PET-OMAD-S (machine-learned potential) predicts that Na2HF (#123) has a cell volume per atom of 13 Å^3/atom.
LDA gives LiScS2 (lithium scandium sulfide) (#166) a calculated minimum direct band gap of 2.268 eV.
r2SCAN gives ordered CaGe0.5Si0.5N2 (#61) a theoretical density of 3.88 g/cm3, an energy relative to competing phases of 0 meV atom⁻¹ and a cohesion energy of 5.10 eV per atom.
PBE gives Np3Pd2BiAs2 (neptunium palladium bismuth arsenide) (#166) a magnetization M of 1.5 μB/atom.
EAM (force field) gives Ti3W3Al2 intermetallic (#155) a cell volume per atom of 17 Å^3/atom.
HSE06 gives Cs3RbI4 (Pm-3m) a calculated energy gap of 4.9 eV.
r2SCAN gives ZrMoB2 (zirconium molybdenum boride) (#38) a magnetization M of 0.0 μB/atom.
PBEsol predicts that SrAlTcO6 (strontium aluminum technetium oxide) (#216) has a high-frequency dielectric constant ε∞ of 7.50, a frequency of the softest optical mode at the Brillouin-zone center of 86 cm⁻¹, a highest zone-centre vibrational frequency including the LO shift of 875 cm⁻¹ and a width of the range with a negative dielectric constant within the 770–1250 cm⁻¹ window of 27 cm⁻¹.
Quantum ESPRESSO (PBE, equivalent core) gives the H3CO–Si(μ-S)Si(O)–OH dimer subjected to +0.5% strain an O 1s core-level shift of -0.22 eV, a 2p core-level shift (CLS) of the left silicon atom of 1.31 eV and a Si 2p XPS shift of the right-hand atom of 1.97 eV.
r2SCAN gives ThIn2 intermetallic (#191) a magnetization M of 0.0 μB/atom.
As measured, PtTe (orthorhombic) has a band gap of 0 eV (a metal, no gap). LDA gives PtTe (platinum telluride) (#131) a calculated energy gap of 0.0 eV.
r2SCAN gives B20 CoSi (#198) a magnetization M of 0.0 μB/atom.
r2SCAN+rVV10 gives Ti9Al5N5 (titanium aluminum nitride) (#156) a cell volume per atom of 13 Å^3/atom.
r2SCAN+rVV10 predicts that Co3FeSe8 (cobalt iron selenide) (#148) has a maximum on-site magnetic moment of 1.11 μ_B, a saturation magnetisation μ_0M_s of 0.18 T, an abs(P(EF)) of 98 % and an energy of the lowest non-ferromagnetic order relative to the ferromagnetic state of 49 meV per magnetic atom.
r2SCAN predicts that fluorite-type LuH2 (#225) has a DOS within ~0.2 eV of EF of 0.181 states/eV per atom, an average vF of 7.697 10⁵ m/s, a direction-averaged Drude plasma frequency of 5.270 eV and an orientation-averaged ρλ product of 13.91 10⁻¹⁶ Ω m².
PBEsol predicts that NiAs-type PtSn (4 GPa) has a bulk modulus B of 168 GPa.
Experimentally, GdCu2Si2 (I4/mmm) has a volume of 15.37 Å³/atom (diffraction). r2SCAN predicts that GdCu2Si2 (gadolinium copper silicide) (#139) has a cell volume per atom of 16 Å^3/atom.
PBEsol gives cubic Laves phase SrRh2 a bulk modulus B of 125 GPa.
r2SCAN+rVV10 predicts that TlBi(AsO4)2 (#82) has a cell volume per atom of 12 Å^3/atom.
PBE gives ordered Na0.75Li0.25Cl (#221) a formation enthalpy of -1.8 eV per atom.
PET-OMAD-S (machine-learned potential) gives ordered AlAs0.5P0.5 (#166) a C44 of 62.15 GPa, a VRH Poisson's ratio of 0.297, an aggregate compressional wave velocity VP of 6.191 km s⁻¹, a S-wave velocity of the polycrystalline material of 3.324 km s⁻¹ and a Debye temperature from elastic constants of 430.2 K.
SevenNet-0 (machine-learned potential) gives rhombohedral YOF (#166) (5 GPa) (remark: without LO-TO splitting) a maximum zone-center phonon frequency (no LO-TO splitting) of 465 cm⁻¹.
When AlN (wurtzite, P63mc) at ambient pressure is measured, the static permittivity is 9.14 (average). r2SCAN gives AlN (aluminum nitride) (#187) (3 GPa) a low-frequency dielectric constant of 28.
r2SCAN predicts that MnPtGe2O6 (Cmmm) has a maximum on-site magnetic moment of 4.30 μ_B, a saturation magnetisation μ_0M_s of 0.00 T, an abs(P(EF)) of 0.0 % and an energy of the lowest non-ferromagnetic order relative to the ferromagnetic state of -53 meV per magnetic atom.